crystal	space group	case	observed	method	remark	highest optical phonon frequency at Γ [cm-1]
In3BN2P2	P-4m2	+1.5% biaxial strain in the (001) plane	-	r2SCAN meta-GGA	without LO-TO splitting	635
MnGeO4	#65	-	-	r2SCAN+U	without LO-TO splitting	828
IrNi2Sn	P4/mmm	-	-	PET-OMat-S (machine-learned potential)	without LO-TO splitting	229
Ag2GaAlO4	I-4	-	-	r2SCAN meta-GGA	without LO-TO splitting	786
NiLiNaKO2	#119	-	-	r2SCAN meta-GGA	without LO-TO splitting	658
YRu2Ga2C	P4/mmm	on the lattice of YFe2Ga2C	-	HSE06 hybrid DFT	without LO-TO splitting	745
wurtzite-stannite SnZnCu2S4	-	-	SnZnCu2S4 (I-4): highest zone-centre phonon = 352 cm⁻¹ (single crystal, polarised Raman scattering)	r2SCAN meta-GGA	without LO-TO splitting	357
AlPN2	#115	-	-	DFT (PBEsol)	without LO-TO splitting	579
AlScLa2O6	#12	-	-	DFT (PBEsol)	without LO-TO splitting	717
Ta4Ti4SiGe3	#38	(100) in-plane biaxial strain of +2.4%	-	r2SCAN meta-GGA	without LO-TO splitting	338
Mn3Rb2S4	#72	-	-	r2SCAN+rVV10	without LO-TO splitting	331
Pb2Hg2SSeTe2	#35	-	-	PET-OMAD-S (machine-learned potential)	without LO-TO splitting	220
FeSeS	Pmn21	+0.75% shear strain between [010] and [001]	-	DFT (PBEsol)	without LO-TO splitting	426
MgSrBa2Te4	#10	-	-	PET-OMat-S (machine-learned potential)	without LO-TO splitting	161
SnZrTiSe6	#149	-	-	rev-vdW-DF2	without LO-TO splitting	254
ordered Cd0.5Hg0.5S	#122	-	-	HSE06 hybrid DFT	without LO-TO splitting	283